{"compound": "KNa2VO4", "space_group": "I-42m", "method": "r2SCAN", "energy gain on self-trapping of an excess electron [eV]": 0.75, "self-trapped electron level depth [eV]": 1.83}
{"compound": "SrRh2Zn2", "space_group": "I4/mmm", "method": "PBE", "magnetic moment per atom [μB/atom]": 0.0}
{"compound": "Li3ScO3", "space_group": "Pm-3m", "method": "HSE06", "calculated direct gap Eg^dir [eV]": 3.51}
{"compound": "SrPa2O6", "space_group": "Immm", "method": "HSE06", "calculated band gap Eg [eV]": 4.5}
{"compound": "PbSO4", "space_group": "P3_221", "method": "r2SCAN", "ΔEf [eV atom⁻¹]": -1.6, "expt.": "PbSO4 (anglesite, Pnma): formation enthalpy -919.94 kJ/mol (298 K)"}
{"compound": "As8O13", "space_group": "Pmn2_1", "method": "r2SCAN+D4", "calculated band gap Eg [eV]": 4.4}
{"compound": "BaGe", "space_group": "Cmcm", "method": "PET-OMAD-S (machine-learned potential)", "lowest Γ-point phonon frequency excluding acoustic modes (imaginary reported as negative) [cm-1]": 61.30}
{"compound": "B2NP", "space_group": "P-4m2", "method": "PBEsol", "bulk modulus [GPa]": 237}
{"compound": "Ga-doped 4H-SiC (N_Ga = 10^18.05 cm⁻³, T_growth = 1400 °C, anion share = 1)", "method": "VASP (PBEsol)", "log₁₀ of the free-hole density nh in cm⁻³": 17.49, "dopant supersaturation [eV]": -0.238}
{"compound": "In3BN4", "space_group": "P-43m", "method": "LDA", "remark": "doubtful", "DOS near EF (about ±0.4 eV) [states/eV per atom]": 0.018}
{"compound": "Ca2LaCu6", "space_group": "P6/mmm", "method": "r2SCAN", "D_calc [g/cm^3]": 5.56, "decomposition energy (negative if stable) [meV per atom]": 36, "cohesive energy (E_coh) [eV atom⁻¹]": 3.60, "density of states at the Fermi level [per eV per atom]": 0.53}
{"compound": "PdNb2S6", "space_group": "C2/m", "system": "atomically thin sheet, 2-layer-thick film", "method": "PBE+D3(BJ)", "cleaving energy [J/m^2]": 0.5}
{"compound": "W2CoB2", "space_group": "Immm", "method": "PBEsol", "e-ph coupling constant": 0.316, "electronic MFP λe (T = 300 K) [nm]": 6.541}
{"compound": "VIrSn4", "space_group": "I4/mcm", "method": "PBEsol", "volume per atom [Å³ per atom]": 20}
{"compound": "RbZnScF6", "space_group": "Pmma", "method": "r2SCAN", "magnetic moment per atom [μB/atom]": 0.0}
{"compound": "Ca6SiN2Se", "space_group": "Cmmm", "method": "r2SCAN", "CBM effective mass [m_e]": 0.32}
{"compound": "alpha-Zr", "space_group": "P63/mmc", "system": "at 4.5 GPa", "method": "PBE", "lowest Γ-point phonon frequency excluding acoustic modes (imaginary reported as negative) [cm-1]": 66.90}
{"compound": "CeNiPb", "space_group": "F-43m", "method": "PBEsol", "volume per atom [Å³ per atom]": 22}
{"compound": "Lu2Hf2TaAg3", "space_group": "P4/mmm", "method": "PBEsol with the coupling to phonons", "linear specific heat coefficient [mJ/(mol K²)]": 24.25}
{"compound": "TbSbTe", "space_group": "P4/nmm", "method": "PBE", "volume per atom [Å³ per atom]": 29}
{"compound": "BeCdSSe", "space_group": "P3m1", "system": "biaxially strained by -2.4% in the (0001) plane", "method": "PBEsol+D3(BJ)", "volume per atom [Å³ per atom]": 19}
{"compound": "alpha-LiAlO2", "space_group": "R-3m", "method": "PBEsol, quasi-harmonic to first order", "orientationally averaged linear TEC α at T = 300 K (GGA-PBEsol) [10⁻⁶/K]": 13.1, "PBEsol mean coefficient of linear thermal expansion (CLTE) between 300 and 1000 K [10⁻⁶/K]": 16.1, "GGA-PBEsol mean Grüneisen coefficient at 300 K": 1.49, "isochoric thermal pressure coefficient at 300 K calculated with the PBEsol functional [MPa/K]": 5.28, "expt.": "LiAlO2 (phase not stated): linear thermal expansion coefficient 12.42 10⁻⁶/K (298 to 1273 K)"}
{"compound": "PrBiTe", "space_group": "P4/nmm", "method": "r2SCAN", "D_calc [g/cm^3]": 8.20, "decomposition energy (negative if stable) [meV per atom]": -73, "density of states at the Fermi level [per eV per atom]": 0.10}
{"compound": "LiAuO2", "space_group": "C2/m", "method": "r2SCAN+rVV10", "D_calc [g/cm^3]": 8.89, "decomposition energy (negative if stable) [meV per atom]": 79, "cohesive energy (E_coh) [eV atom⁻¹]": 3.75}
{"compound": "RbAg3Se2", "space_group": "C2/m", "method": "r2SCAN", "D_calc [g/cm^3]": 6.24, "decomposition energy (negative if stable) [meV per atom]": -15, "cohesive energy (E_coh) [eV atom⁻¹]": 2.92}
{"compound": "LuFeCo", "space_group": "Imma", "method": "r2SCAN", "D_calc [g/cm^3]": 10.52, "decomposition energy (negative if stable) [meV per atom]": -24, "cohesive energy (E_coh) [eV atom⁻¹]": 4.76, "density of states at the Fermi level [per eV per atom]": 0.49}
{"compound": "Pb2TeS", "space_group": "R-3m", "method": "r2SCAN+rVV10", "ΔEf [eV atom⁻¹]": -0.6}
{"compound": "W2MoO9", "space_group": "P4/mmm", "method": "PET-OMAD-S (machine-learned potential)", "remark": "without LO-TO splitting", "top zone-centre optical mode [cm-1]": 938}
{"compound": "Se2S", "space_group": "C2", "method": "diffusion Monte Carlo on cohesion (with LDA's fixed nodes, against r2SCAN+rVV10)", "change in cohesive energy on going from DFT to diffusion QMC [eV atom⁻¹]": -0.27}
{"compound": "L12 ScAl3", "method": "PBEsol, quasi-harmonic to first order", "PBEsol mean coefficient of linear thermal expansion (CLTE) between 300 and 1000 K [10⁻⁶/K]": 14.2, "orientationally averaged linear TEC α at T = 300 K (GGA-PBEsol) [10⁻⁶/K]": 13.0, "GGA-PBEsol mean Grüneisen coefficient at 300 K": 1.58, "expt.": "linear thermal expansion coefficient 16 10⁻⁶/K (polycrystal, 298 to 1173 K, push-rod dilatometry)"}
{"compound": "alpha-Sn", "system": "-2% strain applied along the [111] axis", "method": "r2SCAN", "DOS near EF (about ±0.2 eV) [states/eV per atom]": 0.033, "E_strained − E_unstrained [meV per atom]": 3.270, "applied uniaxial stress (σ > 0 for tension) [GPa]": -1.438}
{"compound": "BaV(PO4)2", "space_group": "C2/m", "method": "HSE06", "calculated band gap Eg [eV]": 3.1}